Calculated properties

CdTe (cadmium(II) telluride) / hybrid DFT (HSE06) / a 6.565 Å [observed: a = 6.477 Å (sphalerite, 298 K)]
long-period superstructure ε-SnCu3 / revPBE / a 5.584 Å / b lattice parameter 49.106 Å / lattice constant c 4.366 Å [observed: a = 5.52, b = 47.79, c = 4.333 Å (293 K, diffraction, on the paper's own axes)]
Pt2BaP (I4_1/amd, No. 141), +3% equibiaxial strain in (110) / DFT (r2SCAN) / a 5.222 Å / lattice constant c 15.65 Å / theoretical density 8.715 g/cm^3 / average nearest-neighbor distance ⟨d_NN⟩ 2.625 Å / smallest first-neighbour distance of barium 3.443 Å / longest center-to-vertex distance in the Ba coordination polyhedron 3.823 Å
Ba2YCu4O8 (Y-124) (Cmmm, No. 65) / HSE06+D3 / a 3.831 Å / b lattice parameter 27.019 Å / lattice constant c 3.813 Å [observed: a = 3.871, b = 27.231, c = 3.84 Å (295 K, diffraction, on the paper's own axes)]
AlGa4InP6 (C2, No. 5), gallium-site boron (site 1 of 4), site fraction 1/12 / DFT (r2SCAN) / a 5.488 Å / b lattice parameter 16.36 Å / lattice constant c 5.498 Å / average of the 4 shortest interatomic distances from the doping site 2.070 Å / change in average atomic volume -2.756 %
Au4ScCa (P4/mmm, No. 123) / DFT (r2SCAN) / a 3.625 Å / lattice constant c 8.987 Å
PdCo3Fe2 (P3m1, No. 156) / DFT (PBEsol) / a 2.543 Å / lattice constant c 12.33 Å
Hg2SiS4 (I-42m, No. 121) / hybrid DFT (HSE06) / a 5.934 Å / lattice constant c 9.940 Å / theoretical density 5.291 g/cm^3 / average nearest-neighbor distance ⟨d_NN⟩ 2.250 Å